- tetragonal intermetallic V5ZnAl4 in P4/mmm, #123: r2SCAN electronic density of states at the Fermi level N(EF) 0.66 per eV per atom
- tetragonal lanthanum gold antimonide (LaAuSb2) in P4/nmm, #129: rVV10 volume 27 Å3/atom [expt.: volume 25.66 Å³/atom (diffraction)]
- monoclinic C3H5N4NaO6 in P21/c, #14: r²SCAN+rVV10 shifted to the HSE06 gap refractive index n (λ → ∞) 1.66, optical dielectric constant 2.75, 589 nm refractive index 1.69, static electronic birefringence 0.324, birefringence Δn at 589 nm 0.348, Abbe number Vd 35
- cubic intermetallic Sc2NiAg in Fm-3m, #225: r2SCAN number of electrons in occupied 3d states per Sc atom 1.9, scandium 3d band centre (filled states only, Fermi level at zero) -1.87 eV, number of electrons in occupied 3d states per Ni atom 8.9, nickel 3d band centre (filled states only, Fermi level at zero) -1.86 eV, number of electrons in occupied 4d states per Ag atom 9.7, silver 4d band centre (filled states only, Fermi level at zero) -5.69 eV
- monoclinic platinum selenide (PtSe4) in P21/c, #14: r²SCAN + spin-orbit coupling (remark: The undoped crystal's own electrons and holes change the coefficient by 10 μV/K or more up to 10²¹ per cm³ at 300 K, up to 10²¹ at 600 K and up to 10²¹ at 900 K, and the second set's often at heavier doping and lower temperature too. Those values, of which some even have their sign reversed, hang on the overlap, and on giving electrons and holes the same relaxation time. r2SCAN can close a real gap. HSE06 gives these bands no gap) σ/τ in the direction of maximum conductivity at zero doping and T = 300 K 50 ×10¹⁸ per Ω m s, σ/τ in the direction of maximum conductivity at zero doping and T = 600 K 54 ×10¹⁸ per Ω m s, σ/τ in the direction of maximum conductivity at zero doping and T = 900 K 60 ×10¹⁸ per Ω m s, relaxation-time-normalized conductivity at 300 K (undoped, second-highest principal value) 47 ×10¹⁸ per Ω m s, relaxation-time-normalized conductivity at 600 K (undoped, second-highest principal value) 50 ×10¹⁸ per Ω m s, relaxation-time-normalized conductivity at 900 K (undoped, second-highest principal value) 54 ×10¹⁸ per Ω m s
- trigonal cobalt molybdenum sulfide (CoMo3S8) in P3m1, #156, double counting: fixed, bands: r2scan, kelvin: 600: r²SCAN+DMFT at 600 K with a fixed double counting share of the density of states projected onto magnetic ions at the poorer gap edge in dynamical mean-field theory (0 if there is no gap or a wide band sets it) 0.00 %
- Zr in place of Mo at the interface of MoSi2(001) on Si(110), 1.59×10¹⁴ per cm²: HSE06 (remark: the contact is strongly strained; an idealized interface; the same calculation in r2SCAN failed its lab check) interfacial segregation energy relative to bulk MoSi2 -2.04 eV
- triclinic C2H4FNS in P-1, #2, at 3 GPa: PET-OMAD-S+D3(BJ) (machine-learned potential) volume 9 Å3/atom
- monoclinic sodium indium chromium selenide (Na3InCr2Se6) in C2/m, #12: r2SCAN E_f -1.1 eV atom⁻¹
- tetragonal Rb2AsOF5 in I4mm, #107: r2SCAN mh* (ab plane) 4.7 m_e
- tungstenite (WS2) in P63/mmc, #194, defect pair of a substitutional Mo impurity at the W site and a substitutional Cl impurity at the S site: HSE06 net spin moment at charge +1 0 Bohr magnetons, net spin moment at charge 0 1 Bohr magnetons
- NaC3O3N3H3Cl in P63/mmc: r2SCAN average QTAIM charge of Na 0.92 e, average QTAIM charge of C 2.04 e, average QTAIM charge of O -1.28 e, average QTAIM charge of N -1.34 e, average QTAIM charge of H 0.52 e, average QTAIM charge of Cl -0.76 e
- Cu3Au3Ga2 in R32: r2SCAN density of states at the Fermi level with spin-orbit coupling 0.25 per eV per atom
- monoclinic Ba2P2S6 in P21/c, #14, at 300 K: r²SCAN+rVV10 cubic anharmonic force as a percentage of the harmonic force at classical thermal displacements 16, percent of heat-carrying phonon scattering due to four-phonon processes 7, 100 × κC/(κP + κC) 7
- orthorhombic SrB2Se6 in Cmce, #64: HSE06 computed bandgap energy 2.4 eV
- PaCo2Ir in P4/mmm: r2SCAN mean ε2 over 800–2500 nm (interband only, no Drude term) 17
- Cd3In2F8 in C2/m: r²SCAN+rVV10 valence-band density-of-states effective mass 3.0 m_e, Nv at 300 K 1.3e+20 per cm³, energy separation ΔE to the next valence band 0.67 eV
- orthorhombic Al3NPAs in Imm2, #44: PBEsol transverse elastic wave velocity in the polycrystal 3.916 km s⁻¹, Debye characteristic temperature from elastic data 505.3 K
- NdCo2P2 in I4/mmm, (100) surface, 7.6 Å film: SevenNet-0 (machine-learned potential) surface energy per unit area 1.1 J/m2
- YAlO3(100) (Pnma) deposited on SiO2(10-10) (P3221), fit 2: r²SCAN+rVV10 shortest film–substrate distance 1.59 Å
- CdGeAs2(100) (I-42d)/Ga2O3(100) (C2/m): r²SCAN+rVV10 with HSE06 band edges band offset VBM(CdGeAs2) − VBM(Ga2O3) 3.54 eV, band offset CBM(CdGeAs2) − CBM(Ga2O3) -0.178 eV
- Zn2SeS in Cm: PBEsol E_f -0.7 eV atom⁻¹
- Pnma NiSi(001) on I4/mmm Ca4As2O(001): r²SCAN+rVV10 shortest film–substrate distance 2.43 Å, potential step due to the interface dipole 2.03 eV
- rhombohedral SbSiSe3 in R-3, #148: r²SCAN+rVV10 number of electrons in occupied 5s states per Sb atom 2.0, centre of gravity of the occupied Sb 5s states with respect to the top of the valence band -8.71 eV, number of electrons in occupied 5p states per Sb atom 2.4, number of electrons in occupied 3p states per Si atom 2.4, number of electrons in occupied 4p states per Se atom 4.4, centre of gravity of the occupied Se 4p states with respect to the top of the valence band -3.30 eV
- triclinic tungsten chloride (WCl3) in P1, #1: r²SCAN+U+rVV10 average frequency weighted by the W partial VDOS 134 cm⁻¹, average frequency weighted by the Cl partial VDOS 218 cm⁻¹
- ScPdCu in Cmcm: r2SCAN magnitude of e²qQ/h at the Pd site 126 MHz, max. NQR freq. (Pd) 36.5 MHz, principal EFG component Vzz at the Cu site 4.98 ×10²¹ V/m², electric field gradient asymmetry η at the copper nucleus 0.03, magnitude of e²qQ/h at the Cu site 26.5 MHz, max. NQR freq. (Cu) 13.2 MHz
- hexagonal sodium beryllium arsenide (NaBeAs) in P63/mmc, #194: the relaxation of a second structure type (r²SCAN+rVV10) Eg^DFT (half-Heusler) 1.99 eV
- tetragonal intermetallic VPtAl2 in P4/mmm, #123: r2SCAN V-site μ_spin magnitude (incl. SOC) 2.01 Bohr magnetons, Pt-site μ_spin magnitude (incl. SOC) 0.15 Bohr magnetons
- tetragonal Ag2GaBSe4 in I-4, #82, n-type conduction: r²SCAN + spin-orbit coupling maximum S²σ/τ at 300 K 1.4 ×10¹⁰ W/(m K² s), maximum S²σ/τ at 600 K 3.9 ×10¹⁰ W/(m K² s), maximum S²σ/τ at 900 K 7.1 ×10¹⁰ W/(m K² s)
- trigonal Ge5OSe4 in P-3, #147: r²SCAN+rVV10 E_f -0.4 eV atom⁻¹
- ZrTiSnS6 in R3: HISS computed bandgap energy 1.3 eV
- 4H-SiC, defect pair of F at an interstitial site and the C self-interstitial: HSE06 (remark: shallow levels aren't counted) minimum stable charge -3 e